Calculated properties

Ge3 Rh2 (space group C2/m) was studied in DFT (r2SCAN), where its mean interband ε2 from 800 to 2500 nm equals 23.

Within hybrid DFT (HSE06), Tl5MnCl8 (space group Cmmm) is found to have a calculated band gap of 0.92 eV.

Within DFT (r2SCAN), Co1 Fe5 (space group P-3m1) is found to have a volume of 11.5 Å³/atom.

Cd2 Ga1 Mg6 (space group P-62m) was studied in DFT (r2SCAN), where its interband ε2 (0.5 eV) equals 97, its interband ε2 (0.75 eV) equals 72, its interband ε2 (1 eV) equals 54, its interband ε2 (1.25 eV) equals 67, its interband ε2 (1.5 eV) equals 54 and its interband ε2 (2 eV) equals 25.

Co2 Si1 (space group Pnma) was studied in DFT (r2SCAN), where its lattice constant a equals 4.853 Å, its lattice constant b equals 3.705 Å and its lattice constant c equals 6.966 Å. In experiments on it, a = 4.918, b = 3.738, c = 7.109 Å (diffraction, on the paper's own axes).

Ti2TaTe6 (space group C2/m) was studied in r2SCAN+rVV10, where its mean interband ε2 from 800 to 2500 nm equals 19.

Within DFT (r2SCAN), Ga1 Zn1 Zr4 (space group I422) is found to have a colour CIELAB (L*) of 81, a colour CIELAB (a*) of -3, a colour CIELAB (b*) of -1 and a colour CIELAB (C*) of 3.

Within r2SCAN+U, Ba1 Mn2 O9 P2 (space group Pnma) is found to have a bulk modulus of 94 GPa.

Ba1 Ce1 Ni1 S3 (space group Cmcm) was studied in DFT (r2SCAN), where its energy above hull equals 20 meV/atom, its cohesive energy equals 5.16 eV/atom and its density equals 5.13 g/cm³.

Within DFT (r2SCAN), La6 Pd1 Zn5 (space group Cmmm) is found to have a reflectance (450 nm) of 59 %, a reflectance (550 nm) of 59 %, a reflectance (633 nm) of 57 % and a reflectance (650 nm) of 57 %.

Al2 In2 N3 Sb1 (space group R3m) was studied in OFR2 (remark: doubtful: it includes the strain energy of another functional's geometry), where its formation energy equals -0.57 eV/atom.

Ca2 K1 Nb3 O10 (space group P2<sub>1</sub>) was studied in DFT (r2SCAN), where its volume equals 13.8 Å³/atom. In the lab, Ca2 K1 Nb3 O10 (P21/m) shows a volume of 13.85 Å³/atom (diffraction).

Within r2SCAN+rVV10, Bi4 Rh3 Sr2 (space group Fmmm) is found to have a formation energy of -0.50 eV/atom.

Within hybrid DFT (HSE06), Ag1 Ga1 Mg1 Te3 (space group Cm) is found to have a lowest optical phonon at the zone centre (negative if imaginary) of 35.19 cm⁻¹.

Ni1 Zn3 (space group Pm-3m) was studied in DFT (r2SCAN), where its reflectance (450 nm) equals 56 %, its reflectance (550 nm) equals 47 %, its reflectance (633 nm) equals 44 % and its reflectance (650 nm) equals 42 %.

Ca1 Cu1 S1 Se2 Tb1 (space group Cmcm) was studied in DFT (r2SCAN), where its hole mass (along c) equals 0.78 m_e, its hole mass (along a) equals 0.93 m_e and its hole mass (along b) equals 1.4 m_e.

4H-SiC with an a-Ta<sub>0.7</sub>Mg<sub>0.3</sub>O<sub>2.05</sub> overlayer was studied in r2SCAN with hybrid band edges (remark: a learned potential made the glass; this method failed a lab check: barrier for electrons), where its electron barrier equals 0.403 eV.

Within DFT (PBEsol), Co6Ge2B (space group Amm2) is found to have a current weighted mean free path at 300 K of 1.1 nm and a size of the currents spin polarisation of 0.0 %.

Cd1 Sr4 (space group Pm-3m) was studied in DFT (PBEsol), where its lowest optical phonon at the zone centre (negative if imaginary) equals 21.52 cm⁻¹, its electron-phonon coupling constant λ equals 0.536 and its electrons' mean free path at 300 K equals 4.333 nm.

Within r2SCAN+U with independent particles and r2SCAN+U's gap, Gd2 Mo4 O15 (space group P-1) is found to have a Abbe number of 14.0, a spread of the onset of absorption between polarisations of 0.38 eV, an electronic permittivity by independent particles of 4.62, an absorption coefficient at 589 nm of 0.00 per μm and a limiting solar efficiency of a film 30 nm thick of 0.7 %.

Within DFT (r2SCAN), La2 O6 Rh1 Sr1 (space group P2<sub>1</sub>/c) is found to have an elastic constant (C11) of 201 GPa, an elastic constant (C12) of 145 GPa, an elastic constant (C13) of 87.7 GPa, an elastic constant (C22) of 221 GPa, an elastic constant (C23) of 90.5 GPa and an elastic constant (C33) of 188 GPa.

Cu2 Ga1 In1 Se2 Te2 (space group C2) was studied in r2SCAN+rVV10, where its mean phonon frequency (Cu) equals 121 cm-1, its mean phonon frequency (In) equals 121 cm-1, its mean phonon frequency (Ga) equals 164 cm-1, its mean phonon frequency (Te) equals 122 cm-1 and its mean phonon frequency (Se) equals 153 cm-1.

Within DFT (r2SCAN), Mo1 Nb1 V2 (space group P4/mmm) is found to have a states at the Fermi level per eV per atom of its element (Nb 4d) of 0.87, a states at the Fermi level per eV per atom of its element (V 3d) of 1.12 and a states at the Fermi level per eV per atom of its element (Mo 4d) of 0.64.

AgAl3As2Se2 (space group P-4m2) was studied in Boltzmann equation in the hybrid HSE06, where its share of the lattice thermal conductivity that is tunnelling between modes at 300 K by the Boltzmann equation in HSE06 equals 3.51 %, its ratio of the best direction's lattice thermal conductivity to the worst's at 300 K by the Boltzmann equation in HSE06 equals 3.20, its lattice thermal conductivity in its worst direction at 300 K by the Boltzmann equation in HSE06 equals 1.29 W/(m K), its mean width of the phonons, as a share of their frequency, at 300 K by the Boltzmann equation in HSE06 equals 2.21 %, its mean lattice thermal conductivity at 300 K by the Boltzmann equation in HSE06 equals 3.18 W/(m K) and its mean lattice thermal conductivity in HSE06 at 300 K in grains of 50 nm equals 2 W/(m K).

Cd2 Pb2 S1 Se3 (space group R3m) was studied in SevenNet-l3i5 (machine-learned potential), where its lowest optical phonon at the zone centre (negative if imaginary) equals 23.32 cm⁻¹.

Al4 Co2 Ni1 Pd1 (space group R-3m) was studied in r2SCAN+SOC, where its spin magnetisation equals 0.30 T.

CmZnSbO (space group P4/nmm) was studied in DFT (r2SCAN), where its volume equals 20.2 Å³/atom.

Within r2SCAN+rVV10, Ba1 Pd1 Sr1 (space group P3m1) is found to have a unscreened plasma energy of free electrons of 2.11 eV, a lowest plasmon of 5.88 eV, a plasmonic quality −ε1/ε2 at 633 nm of 0.21, a sunlight absorbed by an opaque piece of 49 %, a daylight through a 10 nm film of 46 % and a width of hyperbolic range of 0.00 eV.

Within DFT (r2SCAN), In1 P1 S4 (space group I-4) is found to have a distance to the next valence band of 0.40 eV.

Ca1 O2 Y2 (space group I4/mmm) was studied in DFT (r2SCAN), where its density equals 3.15 g/cm³, its energy above competing phases equals 71 meV/atom, its cohesive energy equals 5.71 eV/atom and its states at Fermi level equals 0.57 per eV per atom.

monoclinic InGa<sub>3</sub>N<sub>4</sub> (010) [wurtzite (11-20)] with a tetragonal FePt (100) overlayer was studied in r2SCAN+rVV10, where its shortest distance across equals 2.05 Å and its interface dipole equals 0.24 eV.

Cu2PtGa (space group F-43m) was studied in DFT (r2SCAN), where its mean Bader basin volume (Cu) equals 11.2 Å³, its mean Bader basin volume (Pt) equals 19.1 Å³ and its mean Bader basin volume (Ga) equals 11.4 Å³.